DFT results

TlAg2AsSe4 in I222 was studied in r2SCAN+rVV10, where its number of electrons in occupied 6s states per Tl atom equals 1.9, its thallium 6s band centre (filled states only, Fermi level at zero) equals -5.20 eV, its number of electrons in occupied 6p states per Tl atom equals 1.0, its number of electrons in occupied 4d states per Ag atom equals 9.8, its silver 4d band centre (filled states only, Fermi level at zero) equals -4.35 eV and its number of electrons in occupied 4s states per As atom equals 1.5.
Within r2SCAN, Sr2Pd6Ge in P-3m1 is found to have a reflectivity (450 nm) of 47 %, a reflectivity (550 nm) of 52 %, a reflectivity (633 nm) of 54 % and a reflectivity (650 nm) of 53 %.
99Ru Mössbauer spectroscopy of ScRuAs in P-62m was studied in r2SCAN, where its isomeric shift of ruthenium referred to Ru metal equals -0.52 mm/s, its Ru quadrupole interaction eQV_zz equals -0.11 mm/s, its electric field gradient V_zz at Ru equals -1.47 ×10²¹ V/m² and its quadrupole asymmetry parameter for ruthenium equals 0.71.
Within optB86b-vdW, RbSb in P2_12_12_1 is found to have an E_form of -0.47 eV/atom. In the lab, RbSb (P212121) shows a formation enthalpy of -100 kJ/mol, or -0.5182 eV/atom (298.15 K, National Bureau of Standards selected value).
Within r2SCAN+rVV10, Nb2PdSe2S4 in C2/m (T/K = 600) is found to have a median free path of the heat carriers of 38 nm, a median group velocity v_g of the heat carriers of 2.7 km/s and a median phonon lifetime (heat-carrying modes) of 12 ps.
Within r2SCAN, a (0001) slab of Li2Pt3As in R-3m (remark: on (0001), with the saddle 0.20 eV below the gas) is found to have an activation barrier E_a for dissociative adsorption of H2S(g) calculated with the r2SCAN functional of 0.00 eV.
MgZn2WN4 in I-42m was studied in PET-MAD-S 1.6 (machine-learned potential), where its lowest zone-center optical phonon frequency (negative if imaginary) equals 169.7 cm^-1.
Within r2SCAN, the Vac_Cu^{0} defect in Sr3Cu2O5 in Immm (Cu-rich) is found to have an unrelaxed defect formation energy of 3.23 eV and a net moment change of 1 μB.
Within HSE06, the Mg_Y defect in cubic KY3F10 is found to have an acceptor ionization energy (0/−) of 1.79 eV and a (0/−) acceptor level below the conduction band of 7.38 eV.
Within r2SCAN with HSE06 band edges, crystalline V3YN4 on amorphous Al2O3 with 7 O/nm² between them (remark: a learned potential made the glass; doubtful) is found to have a Φ_Bp of 2.974 eV.
Within r2SCAN, Sr4O3 in P-43m is found to have a bulk elastic modulus of 44 GPa.
Pt2Al in Pmma (biaxially strained by -2% in the (100) plane) was studied in r2SCAN, where its unit-cell edge length a equals 16.71 Å, its length of lattice vector b equals 3.846 Å, its c lattice constant equals 5.354 Å, its density ρ equals 16.11 g cm⁻³, its average nearest-neighbor distance equals 2.578 Å and its min. Al–1NN distance equals 2.491 Å. In the lab, Pt2Al (Pmma) shows a = 16.297, b = 3.921, c = 5.439 Å (on the paper's own axes).
N on O's site in C19H13BrO3S in P-1 (site 2i at 0.28 0.72 0.01) was studied in DD-RSH-CAM (remark: further charges may be stable), where its acceptor ionization energy (0/−) equals 2.17 eV and its (0/−) acceptor level below the conduction band equals 2.62 eV.
S on Cd's site in Cd4Se3S in Pmn21 (site 2a at 0 0.83 0.48) was studied in r2SCAN+rVV10 with HSE06 band edges (remark: further charges may be stable), where its unpaired-electron count n_unp at a net charge of +2 equals 0.00, its unpaired-electron count n_unp at a net charge of +1 equals 1, its unpaired-electron count n_unp at a net charge of 0 equals 0.00 and its unpaired-electron count n_unp at a net charge of -2 equals 0.00.
Within r2SCAN+rVV10, Sr2InBi4 in P-4m2 is found to have a number of electrons in occupied 5s states per In atom of 1.2, an indium 5s band centre (filled states only, Fermi level at zero) of -5.54 eV, a number of electrons in occupied 5p states per In atom of 1.9, a number of electrons in occupied 6s states per Bi atom of 1.8, a bismuth 6s band centre (filled states only, Fermi level at zero) of -10.43 eV and a number of electrons in occupied 6p states per Bi atom of 3.8.
Within HSE06, C6H12FeN8O8 in P-1 is found to have a calculated smallest direct gap of 2.90 eV and a calculated electronic band gap E_g with SOC included of 2.88 eV.
Within r2SCAN, a (100) slab of Rh3Ni in I4/mmm (3.7 Å thick film) (remark: doubtful) is found to have a net magnetization of 1.21 μB/atom.
Within HSE06 + SOC, p-type conduction in rubidium diuranate (Rb2U2O7) in P2_1/c is found to have a 900 K Seebeck coefficient when doped to 1e+18 carriers per cubic centimeter of 771 uV/K, a 900 K Seebeck coefficient when doped to 1e+19 carriers per cubic centimeter of 572 uV/K, a 900 K Seebeck coefficient when doped to 1e+20 carriers per cubic centimeter of 374 uV/K and a 900 K Seebeck coefficient when doped to 1e+21 carriers per cubic centimeter of 178 uV/K.
Within r2SCAN+rVV10, NaLiPb2Cl6 in R3 is found to have an electric field gradient V_zz at Na of 0.23 ×10²¹ V/m², a quadrupole asymmetry parameter for sodium of 0.00, an unsigned quadrupole coupling constant (QCC) of Na of 0.574 MHz, a Na NQR frequency ν_NQR (highest line) of 0.287 MHz, an electric field gradient V_zz at Li of 0.019 ×10²¹ V/m² and a quadrupole asymmetry parameter for lithium of 0.00.
Hf2CoRh in P4/mmm was studied in r2SCAN, where its E_form equals -0.64 eV/atom.
V4W5Mo2 in C2/m was studied in r2SCAN, where its stiffness matrix element C46 equals -24.2 GPa.
Within a fit to the RPA's screening (on r2SCAN's bands), Ti2SnO6 in P-31m is found to have an inverse range of the dielectric screening of 1.45 Å⁻¹.
Within EAM (force field), Fe6Pd5Ni in Immm is found to have a lowest zone-center optical phonon frequency (negative if imaginary) of 83.78 cm^-1.
Within r2SCAN, a (100) slab of Cs2IrFCl5 in I4mm (10.7 Å thick film) is found to have a maximum site-projected spin moment of 0.569 μB.